DFT results

We ran DFT (r2SCAN) on Heusler Ni$_2$MnSb in Fm-3m and found that its real part ε$_1$ of the complex permittivity for 633 nm light is 5.5 and its imaginary part of the dielectric constant at a wavelength of 633 nm is 11.

We ran DFT (r2SCAN) on LaScCu3 in Cmcm and found that its volume is 19.4 Å^3/atom.

When Na$_2$LiCaCl$_5$ in Cmc2$_1$ is calculated with r2SCAN with spin–orbit coupling, the band gap E$_g$ including spin-orbit coupling (r2SCAN) is 5.82 eV.

We ran DFT (r2SCAN) on CaRh$_2$P$_2$ in P-3m1 and found that its wavelength at the reflectance minimum is 720 nm and its reflectance at the local minimum of the reflection spectrum is 38 %.

We ran DFT-PBEsol on Ta$_4$W$_5$ in P-3m1 and found that its min. optical phonon freq. at Γ (imag. as negative) is 105.0 cm⁻¹, its ab-plane electron-phonon resistivity at 300 K is 4.767 uOhm cm, its phonon-induced electrical resistivity in the c direction at 300 K is 5.884 uOhm cm, its electron-phonon coupling constant λ is 0.237 and its electron mean free path (EMFP) at 300 K is 16.84 nm.

When Si on N's site next to interstitial O in β-Si3N4 in P63/m is calculated with PBE0 (remark: Si_N–O_i can rearrange into a lower defect), the (-1/-3) thermodynamic transition level above the valence band edge is 5.26 eV.

When CuRh2O4 in Fd-3m is calculated with r2SCAN+U, the CIE L* is 57, the CIELAB red-green coordinate a* is 4, the CIE 1976 b* coordinate is -6 and the C* is 7.

We ran DFT (r2SCAN) on KCa$_2$W$_2$ReO$_{12}$ in C2/c and found that its bulk modulus K is 57 GPa.

We ran r2SCAN+rVV10 on Al2S3 in R-3m and found that its interlayer slip barrier per unit area is 1.53 meV Å⁻².

When Cu$_2$WSe$_4$ in P-42m is calculated with r2SCAN+rVV10, the Cu 3d orbital occupancy per atom is 9.6, the band center ε_3d − E$_{VBM}$ of occupied Cu states is -2.57 eV, the W 5d orbital occupancy per atom is 4.9, the band center ε_5d − E$_{VBM}$ of occupied W states is -3.50 eV, the Se 4p orbital occupancy per atom is 4.5 and the band center ε_4p − E$_{VBM}$ of occupied Se states is -3.10 eV.

When CoUO$_4$ in Imma is calculated with r2SCAN+U, the abs(m$_{spin}$) on Co (SOC) is 2.56 μ_B.

When V$_{\mathrm{C}}$ in 21R-SiC (Wyckoff position 3a (0, 0, 0.13)) is calculated with r2SCAN with HSE06 band edges, the E$_{ZPL}$ (hole capture, initial charge +1) is 1.72 eV, the lattice relaxation energy for hole capture by the +1 charge state is 0.58 eV, the mean phonon energy ħω for hole capture at q = +1 is 65 meV, the HR factor S, lower limit (h⁺ capture, charge state +1) is 8.9, the classical barrier for nonradiative hole capture in charge state +1 is 0.56 eV and the peak photon energy emitted if hole capture by the +1 charge state is radiative is 1.14 eV.

When KNaMg2Sb2 in P4mm is calculated with r2SCAN with spin–orbit coupling, the spin-splitting energy ΔE (VB) is 0.00 meV, the conduction-band spin splitting is 4 meV and the spin-splitting parameter α of the conduction band is 0.15 eV Å.

We ran DD-RSH-CAM on interstitial Cu in rutile SnO2 in P42/mnm and found that its ZPL (e⁻ capture at q = +3) is 3.84 eV, its relaxation energy E$_{rel}$ (electron capture, initial charge +3) is 1.22 eV, its average phonon energy for electron capture in charge state +3 is 68 meV, its lower bound to the Huang-Rhys S factor for electron capture at a centre in charge state +3 is 18.1, its classical energy barrier to non-radiative electron capture by the defect in charge state +3 is 1.40 eV and its luminescence band maximum for radiative capture of an electron by the defect with charge +3 is 2.62 eV.

We ran PET-OMat-S (machine-learned potential) on Pd$_8$AgAu in P2/m and found that its bulk modulus K is 149 GPa.

When rock-salt EuO is calculated with RPBE, the elastic stiffness constant C$_{33}$ is 168 GPa, the elastic stiffness constant C$_{44}$ is 53.9 GPa and the elastic stiffness constant C$_{66}$ is 53.9 GPa. As measured, it has a C44 of 54.2 GPa (78 K).

We ran DFT (r2SCAN) on La$_3$SnSi (021) in Cmmm and found that its electron work function is 3.47 eV.

When In$_5$AlAs$_2$Sb$_4$ in P3m1 is calculated with DFT (r2SCAN), the volume is 31.9 Å^3/atom.

When GaCr$_5$Se$_8$ in F-43m is calculated with DFT (r2SCAN), the DOS at the Fermi level is 0.048 per eV per atom.

We ran DFT (r2SCAN) on a neutral Ba vacancy in cubic BaSnO3 in Pm-3m (Ba-rich) and found that its E$_f$ is 9.87 eV.

We ran DFT (r2SCAN) on HfZrIr$_4$Zn$_2$ in P4/mmm and found that its unscreened Drude plasma energy is 2.25 eV, its lowest bulk plasmon energy is 15.01 eV, its −ε$_1$/ε$_2$ at 633 nm is 0.33, its fraction of incident sunlight absorbed by an opaque specimen is 43 %, its luminous transmittance T$_{lum}$ for a 10 nm thin film is 31 % and its bandwidth of hyperbolic dispersion is 0.00 eV.

When MnCrB$_4$ in P6/mmm is calculated with optB86b-vdW, the total magnetic moment per atom is 0.40 Bohr magnetons per atom.

We ran HSE06 with spin–orbit coupling on Hf$_2$TlC MAX phase and found that its n$_i$(300 K) is 8.3e+21 cm^-3, its n$_i$(600 K) is 8.3e+21 cm^-3 and its n$_i$(900 K) is 8.3e+21 cm^-3.

When rock-salt NpTe is calculated with r2SCAN+rVV10, the G is 31.2 GPa, the elastic modulus (E) is 80.4 GPa, the ν is 0.29, the crystallographic density D$_x$ is 9.82 g cm⁻³, the bulk modulus is 63.1 GPa and the universal anisotropy index A^U is 6.0. In the lab, it shows a bulk modulus of 62 GPa.